First-principles data

## orthorhombic C₇H₃NO₆U in P2₁2₁2₁, No. 19
HSE06 results
computed band gap: 4.69 eV

## orthorhombic BCCr₂Ta in Pmc2₁, No. 26, constrained to the TaMo₂BC lattice
LDA results
density of states within about 0.2 eV of the Fermi level: 0.949 states/eV per atom
largest spin moment on one atom: 0.000 μB
spin polarisation near the Fermi level: 0.78 %

## 4H-SiC in P63mc, vacancy of C next to a vacancy of Si
HSE06 results
remark: v_Si(-4) may not be converged; v_Si can rearrange into a lower defect
binding energy (positive if they attract) (Fermi level at the conduction band's bottom): 2.54 eV

## quadruple perovskite CaCu₃Mn₄O₁₂(310) slab, O termination above CuMn₂ (out of Cu₂Mn₂) and O, from the bulk band edges
r²SCAN results
surface electron affinity: 4.86 eV

## monoclinic Nb₄RhW in P2/m, No. 10
r²SCAN results
elastic constant (C44): 49.0 GPa
elastic constant (C55): 82.8 GPa
elastic constant (C66): 48.0 GPa
elastic constant (C15): -23.9 GPa
elastic constant (C25): 15.9 GPa
elastic constant (C35): 14.8 GPa

## Pd₂S₂Y₇, (010)-oriented film, ≈15-Å-thick layer with the outermost Y substituted by Bi, indices in the ordered crystal's lattice basis
r²SCAN results
density of states within about 0.2 eV of the Fermi level: 0.931 states/eV per atom

## alpha-MnMoO4-type chromium vanadate(001) slab, 2 O termination above Cr (out of CrO) and 2 O, from the bulk band edges
r2SCAN+U results
surface ionization energy: 7.32 eV

## cubic C (carbon) in Fd-3m, No. 227, +1.5% isotropic strain within the (110) plane
r²SCAN results
remark: without LO-TO splitting
highest zone-center phonon: 1312 cm-1
expt.: unstrained C (diamond, Fd-3m): highest zone-centre phonon = 1332 cm⁻¹ (single crystal, Raman)

## triclinic Li₆O₇Ru₂ in P-1, No. 2
r2SCAN shifted to the HSE06 gap results
onset of direct absorption at 10 per μm: 1.16 eV
efficiency of an ideal solar cell 0.5 μm thick by direct absorption: 25.4 %

## tetragonal As₄SiSnZn₂ in I-42m, No. 121, +0.8% isotropic strain within the (001) plane
r²SCAN results
lowest optical phonon at the zone centre (negative if imaginary): 71.96 cm⁻¹

## Ga2Cr4O9 in P-3c1
r2SCAN+U results
bulk modulus: 235 GPa

## cubic BBeSi in F-43m, No. 216, constrained to the BeAlB lattice
AM05 results
density of states within about 0.2 eV of the Fermi level: 0.364 states/eV per atom
mean Fermi velocity: 9.686 10⁵ m/s
Drude plasma energy (mean over directions): 9.877 eV
resistivity times mean free path, ρλ (mean over directions): 5.342 10⁻¹⁶ Ω m²

## Sc2Ti2O7 in C2/m, at 600 K
r²SCAN results
lattice thermal conductivity: 3.6 W/(m K)
isotopically pure lattice thermal conductivity: 3.6 W/(m K)
lattice thermal conductivity in 100 nm grains: 3.0 W/(m K)
lattice thermal diffusivity: 1.2 mm²/s
isochoric heat capacity: 2.90 MJ/(m³ K)
heat capacity weighted anharmonic linewidth percent of frequency: 6.7

## orthorhombic F₂Ru₃S₅ in Pca2₁, No. 29
r2SCAN+rVV10 results
volume: 14.6 Å³/atom

## HfPt2S3Se3 in Cm
r2SCAN+D3(BJ) results
hole mass (harmonic mean over directions): 0.372 m_e

## LaVO4 in P21/c, temperature: 300
Boltzmann equation in r2SCAN results
mean lattice thermal conductivity at 300 K by the Boltzmann equation in r2SCAN: 2.21 W/(m K)
lattice thermal conductivity in its worst direction at 300 K by the Boltzmann equation in r2SCAN: 1.94 W/(m K)
ratio of the best direction's lattice thermal conductivity to the worst's at 300 K by the Boltzmann equation in r2SCAN: 1.31
mean width of the phonons, as a share of their frequency, at 300 K by the Boltzmann equation in r2SCAN: 3.06 %
share of the lattice thermal conductivity that is tunnelling between modes at 300 K by the Boltzmann equation in r2SCAN: 19.41 %

## ZrLaOxNy glass (Zr:La = 82:18, O:N = 58:42)
r2SCAN+rVV10 results
remark: a learned potential made the glass
density: 5.750 g/cm³
Young's modulus: 133.057 GPa
mean coordination of the cations: 6.060
mean bond length: 2.237 Å
formation energy: -2.795 eV/atom

## rhombohedral CaHf₃Se₈Ti in R-3m, No. 166
r2SCAN+rVV10 results
quadrupole coupling size (Hf): 518 MHz
highest NQR line (Hf): 111 MHz
field gradient Vzz (Ti): 2.64 ×10²¹ V/m²
field gradient's asymmetry (Ti): 0.39
quadrupole coupling size (Ti): 15.8 MHz
highest NQR line (Ti): 3.33 MHz

## cubic yttria, point defect Ptᵢ
HSE06 results
remark: further charges may be stable
zero phonon line (electron capture at charge +3): 4.19 eV
relaxation energy (electron capture at charge +3): 1.47 eV
mean phonon energy (electron capture at charge +3): 58 meV
classical barrier to nonradiative capture (electron capture at charge +3): 1.26 eV
emission peak if radiative (electron capture at charge +3): 2.72 eV
emission width at 300 K (electron capture at charge +3): 0.76 eV

## hexagonal Br₂H₁₂Sr₇ in P-6, No. 174
r²SCAN results
remark: signs depend on the cell's orientation
second-harmonic coefficient (d11): 0.53 pm/V
second-harmonic coefficient (d22): 0.44 pm/V

## In₀.₇₅Zn₀.₁₉Sn₀.₀₆O₁.₄₃ glass
r2SCAN+rVV10 results
remark: a learned potential made the glass
density: 6.71 g/cm³

## monoclinic Pb₂Se₄SrTl₂ in C2/m, No. 12, constrained to the Cs₂SrPb₂Se₄ lattice
r²SCAN results
lowest optical phonon at the zone centre (negative if imaginary): 17.00 cm⁻¹

## monoclinic Br₆CsNaRu in C2, No. 5
HSE06 results
computed band gap: 1.78 eV

## rhombohedral FeLa₂O₆Zn in R-3, No. 148
r2SCAN+U results
mean on site force constant (La): 144 N/m
mean on site force constant (Zn): 184 N/m
mean on site force constant (Fe): 331 N/m
mean on site force constant (O): 131 N/m

## monoclinic B₂F₁₀HNd in P2₁/m, No. 11
r²SCAN results
strongest infrared line: 3285 cm-1
strongest infrared line's intensity: 2324 km/mol
total infrared intensity: 8606 km/mol
highest polar longitudinal frequency: 3339 cm-1

## tetragonal Mn₅N₅Ni in P4/nmm, No. 129
r²SCAN results
volume: 9.4 Å³/atom

## orthorhombic SSc₃Se₂(001) slab in Immm, No. 71, film thickness 11.4 Å
LDA results
work function: 3.47 eV

## Na3LiTi2Si4O14·2H2O in C2/c
r²SCAN results
electrons per atom (filled shells, O 2p): 5.1
band centre from the valence band top (filled shells, O 2p): -2.30 eV

## monoclinic CuS₃ScSr in C2/m, No. 12
r²SCAN results
electron density of states mass: 0.58 m_e
effective density of conduction states at 300 K: 1.1e+19 per cm³
distance to the next conduction band: 0.54 eV
hole mass: 0.84 m_e
hole density of states mass: 1.3 m_e
effective density of valence states at 300 K: 3.6e+19 per cm³

## rock-salt CaO in Fm-3m, holes
PBEsol on HSE06 bands+SOC results
density of states mass of all valleys at 300 K: 2.5 m_e
effective density of states at 300 K: 10 ×10¹⁹ per cm³
modelled Seebeck coefficient at 1e18 per cm3 at 300 K: 580 μV/K
modelled highest power factor at 300 K: 9.0 μW/(cm K²)
electronic permittivity: 3.40
static permittivity: 16.5

## BaSr6Ca in Pm-3
r²SCAN results
field gradient Vzz (Ba): 0.00 ×10²¹ V/m²
field gradient Vzz (Sr): 4.41 ×10²¹ V/m²
field gradient's asymmetry (Sr): 0.33
quadrupole coupling size (Sr): 32.5 MHz
highest NQR line (Sr): 5.38 MHz
field gradient Vzz (Ca): 0.00 ×10²¹ V/m²

## MgWO4 in C2/m
r2SCAN+U, of the electrons alone, at long wavelengths results
birefringence: 0.076
refractive index: 1.834
expt.: MgWO4 (P2/c): refractive index = 2.167 (at 1064 nm, greatest principal value, prisms)